crystal	symmetry	case	experiment	theory	remark	result
orthorhombic ScIrCu	Cmcm, #63	-	-	PET-OMAD-S (machine-learned potential)	-	formation energy -0.5 eV/atom
tetragonal Rh5SnGe	P4/mmm, #123	-	-	DFT (r2SCAN)	-	electrons per atom (filled shells, Ge 4s) 1.3; band centre from the Fermi level (filled shells, Ge 4s) -9.67 eV; electrons per atom (filled shells, Ge 4p) 2.7; band centre from the Fermi level (filled shells, Ge 4p) -4.16 eV
tetragonal Zn2SnSiP4	I-4, #82	V_Sn	-	hybrid DFT (HSE06)	further charges may be stable	transition level above valence band (+2/+1) 0.54 eV; transition level below conduction band (+2/+1) 1.41 eV; transition level above valence band (+1/0) 0.84 eV; transition level below conduction band (+1/0) 1.11 eV; transition level above valence band (0/-3) 1.71 eV; transition level below conduction band (0/-3) 0.24 eV
tetragonal Sr2FeO2Cl2	I4/mmm, #139	-	-	r2SCAN-L	-	density of states within about 0.2 eV of the Fermi level 0.249 states/eV per atom; spin polarisation near the Fermi level -71.36 %; largest spin moment on one atom 3.227 μB
cubic Sc4PtAl	F-43m, #216	-	-	DFT (r2SCAN)	-	states at Fermi level with spin-orbit coupling 0.89 per eV per atom; cohesive energy with spin-orbit coupling 4.83 eV/atom
monoclinic MnSbSe2Cl	C2/m, #12	-	-	DFT (r2SCAN)	without scattering by spins	lattice thermal conductivity along a at 300 K by the Boltzmann equation in r2SCAN 0.83 W/(m K); lattice thermal conductivity along b at 300 K by the Boltzmann equation in r2SCAN 2.20 W/(m K); lattice thermal conductivity along c at 300 K by the Boltzmann equation in r2SCAN 0.81 W/(m K); mean lattice thermal conductivity with one isotope of each element at 300 K by the Boltzmann equation in r2SCAN 1.28 W/(m K); lattice thermal conductivity in its best direction at 300 K by the Boltzmann equation in r2SCAN 2.20 W/(m K)
monoclinic Ca2ScMoO6	P21/c, #14	-	-	r2SCAN+U	-	Curie temperature 12 K; mean field temperature 20 K; Curie Weiss temperature 20 K; magnon bandwidth 30 meV; spin wave stiffness 25 meV Å²; exchange stiffness 0.08 pJ/m
monoclinic Ba2Sr7Ca3	P2/m, #10	-	-	DFT (r2SCAN)	-	volume 56 Å³/atom
Ga2Te3	Imm2	-	Ga2Te3 (sphalerite, F-43m): band gap 1.35 eV (298 K)	GW (G0W0@r2SCAN)	-	theoretical least direct gap 1.42 eV; quasiparticle weight at valence top 0.76; quasiparticle weight at conduction bottom 0.78; theoretical band gap with spin-orbit coupling 1.20 eV; theoretical least direct gap with spin-orbit coupling 1.33 eV
monoclinic Pr2AlGe6	C2/m, #12	-	-	DFT (r2SCAN)	-	states at the Fermi level per eV per atom of its element (Pr 5d) 0.41; states at the Fermi level per eV per atom of its element (Al 3p) 0.067; states at the Fermi level per eV per atom of its element (Ge 4s) 0.044; states at the Fermi level per eV per atom of its element (Ge 4p) 0.15
monoclinic RbKMnCl4	P21/m, #11	-	-	r2SCAN+U+rVV10	-	formation energy -2.0 eV/atom
bcc W(110)/SrTiO3(110) Schottky contact	-	-	-	r2SCAN+rVV10 with HSE06 band edges	this method failed a lab check: a barrier's change between two metals on one substrate	electron barrier 0.14 eV; hole barrier 3.20 eV
monoclinic Ho2NiB4O10	P21/c, #14	-	volume 9.02 Å³/atom (diffraction)	r2SCAN+U	-	volume 9 Å³/atom
tetragonal Hg3BeSe4	I-42m, #121	-	-	r2SCAN+rVV10	-	electron effective mass 0.05 m_e
trigonal MgZrAu2Zn2	P-3m1, #164	-	-	DFT (r2SCAN)	-	elastic constant (C11) 201 GPa; elastic constant (C12) 103 GPa; elastic constant (C13) 52.0 GPa; elastic constant (C33) 130 GPa; elastic constant (C44) 28.5 GPa; elastic constant (C14) 1.4 GPa
Al(111) on top of La2SiO5(100)	-	-	-	r2SCAN+rVV10	this method failed a lab check: work of separation	work of separation 1.03 J/m²
luzonite-type InGa3As4	-	-	-	r2SCAN+rVV10	-	formation energy -0.4 eV/atom
tetragonal Rh2AgGa2	P4/mbm, #127	(100) surface, 14.2 Å film	-	r2SCAN+D3(BJ)-ATM	-	work function 4.5 eV
rhombohedral magnesium sulfide (MgS)	R3m, #160	-	MgS (Fm-3m): highest zone-centre phonon 240 cm⁻¹ (infrared spectroscopy)	DFT (r2SCAN)	without LO-TO splitting	highest zone-center phonon 418 cm-1
triclinic C10H8CoN6O4S2	P-1, #2	-	-	r2SCAN+rVV10	-	field gradient Vzz (Co) -15.4 ×10²¹ V/m²; field gradient's asymmetry (Co) 0.52; quadrupole coupling size (Co) 156 MHz; highest NQR line (Co) 32.5 MHz; field gradient Vzz (S) 20.3 ×10²¹ V/m²; field gradient's asymmetry (S) 0.09
orthorhombic Na2TiVO5	Cmc21, #36	-	-	r2SCAN+U shifted to the HSE06 gap	-	refractive index at long wavelengths 1.97; electronic permittivity 3.87; refractive index at 589 nm 2.02; birefringence at long wavelengths 0.063; birefringence at 589 nm 0.081; Abbe number 22
orthorhombic Zn2MnN3	Cmc21, #36	-	-	DFT (r2SCAN)	-	bulk over shear modulus 2.38; longitudinal sound speed 6.92 km/s; transverse sound speed 3.59 km/s; mean sound speed 4.02 km/s; Debye temperature 535 K; minimum lattice thermal conductivity 1.6 W/(m K)
triclinic C30H20OS	P-1, #2	-	-	DFT (LDA)	doubtful	hole mass (harmonic mean over directions) 3.058 m_e
cubic Ni4AuIn	F-43m, #216	-	-	DFT (r2SCAN)	-	nearest neighbours (Ni–Ni) 2.40 Å; nearest neighbours (Ni–Au) 2.82 Å; nearest neighbours (Ni–In) 2.82 Å
NaAlSi2O6 jadeite	-	(100) surface, outermost layer a half layer of NaAl, subsurface O, from the bulk band edges	-	hybrid DFT (HSE06)	-	surface ionization energy 6.4 eV
NaCu2O2	Pnma	-	-	DFT (r2SCAN)	-	mean on site force constant (Na) 70 N/m; mean on site force constant (Cu) 194 N/m; mean on site force constant (O) 193 N/m
fluorite-type platinum dialuminide	Fm-3m, #225	-	volume 17.20 Å³/atom (diffraction)	DFT (LDA)	-	volume 17 Å³/atom
orthorhombic HfFe2Si2	Pbcm, #57	(001) surface	-	DFT (r2SCAN)	-	work function 4.3 eV
LaMgFeAl2	P4/mmm	-	-	DFT (r2SCAN)	-	reflectance (450 nm) 46 %; reflectance (550 nm) 49 %; reflectance (633 nm) 45 %; reflectance (650 nm) 45 %
trigonal BaCoO2	P3121, #152	-	-	r2SCAN+U+rVV10	-	formation energy -2.1 eV/atom
amorphous Si25As5Se70	-	-	-	r2SCAN+rVV10	a learned potential made the glass; this method failed its lab check; its conductivities tend to be low	Allen-Feldman thermal conductivity (600 K) 0.148 W/(m K)
rhombohedral PaSc3Ru3	R-3, #148	-	-	DFT (r2SCAN)	-	theoretical band gap 0.0 eV